- monoclinic KPb₂NpBr₈ (P2/m, No. 10): r²SCAN+U volume 38.1 A^3/atom
- trigonal PbBPO₅ (P3₁21, No. 152): r²SCANh volume 11.8 A^3/atom [observed: volume 11.55 Å³/atom (diffraction)]
- triclinic FeN₄ (P-1, No. 2), -1% equibiaxial strain in (001): r2SCAN meta-GGA volume 7.3 A^3/atom
- orthorhombic V₃Mn₆AlSi₂ (Immm, No. 71): r2SCAN meta-GGA volume 13.3 A^3/atom